Computed values

We ran HSE06 with spin–orbit coupling on n-type carriers in MoSeS (space group P-6m2) and found that its Seebeck coefficient (1e+18 cm⁻³ doping, 900 K) is -494 μV K⁻¹, its Seebeck coefficient (1e+19 cm⁻³ doping, 900 K) is -420 μV K⁻¹, its Seebeck coefficient (1e+20 cm⁻³ doping, 900 K) is -225 μV K⁻¹ and its Seebeck coefficient (1e+21 cm⁻³ doping, 900 K) is -71 μV K⁻¹.

When ZrNb<sub>3</sub>C<sub>3</sub> (space group R3m) is calculated with HSE (remark: doubtful: the average over energy may be far from the value at the Fermi level itself, and can even change the other way), the DOS within ~0.2 eV of E<sub>F</sub> is 0.575 states/eV per atom.

We ran r²SCAN on Sr<sub>2</sub>Ir<sub>3</sub>O<sub>9</sub> (space group I23) and found that its C<sub>11</sub> is 235 GPa, its C<sub>12</sub> is 35.7 GPa and its C<sub>44</sub> is 43.5 GPa.

We ran LDA on MgGeTe<sub>2</sub> (space group P6<sub>3</sub>mc) and found that its lowest zone-centre optic mode frequency (negative when imaginary) is 15.30 cm^-1.

We ran r²SCAN with spin–orbit coupling on Co<sub>2</sub>NiPt (space group Pmma) and found that its orbital moment μ<sub>L</sub> of Ni for b-axis magnetisation is 0.037 μ_B.

When Mo<sub>3</sub>CoB<sub>3</sub> (space group Cmcm) is calculated with r²SCAN, the shear modulus μ is 208 GPa, the E-modulus is 516 GPa, the Poisson's ratio σ is 0.24, the density is 8.84 g/cm³, the modulus of hydrostatic compression is 328 GPa and the universal elastic anisotropy index is 0.09.

When Se on As's site in CaCuAs (space group P63/mmc) (in the growth that favours it most) is calculated with r²SCAN with HSE06 band edges, the energy of defect formation with the Fermi level at the gap centre is 1.92 eV.

We ran r²SCAN+U on CoV<sub>2</sub>O<sub>6</sub> (space group C2/c) and found that its average spin moment per Co atom including induced moments is 3 μ_B.

We ran r²SCAN+rVV10 on amorphous B69Ca17Al14 oxide (remark: a learned potential made the glass) and found that its density is 2.395 g/cm³, its E-modulus is 56.178 GPa, its mean number of nearest neighbours around a cation is 3.878, its avg. bond length is 1.748 Å and its formation energy per atom is -2.796 eV atom⁻¹.

When non-crystalline Zr<sub>0.65</sub>Ti<sub>0.22</sub>Ta<sub>0.13</sub>O<sub>2.06</sub> is calculated with r²SCAN+rVV10 (remark: a learned potential made the glass), the density is 5.596 g/cm³, the E-modulus is 132 GPa, the mean number of nearest neighbours around a cation is 6.29, the avg. bond length is 2.077 Å and the formation energy per atom is -3.50 eV atom⁻¹.

We ran HSE on NaMnCl3 (space group R-3) (-1.5% biaxial strain in the (11-20) plane) and found that its volume is 23 Å^3/atom. Experiment gives unstrained NaMnCl3 (R-3) a volume of 23.36 Å³/atom (diffraction).

We ran r²SCAN on KNa<sub>3</sub>Cu<sub>2</sub>As<sub>2</sub> (space group Pm) and found that its formation energy relative to the convex hull is 24 meV/atom, its cohesive energy (E<sub>coh</sub>) is 2.64 eV atom⁻¹ and its density is 3.54 g/cm³.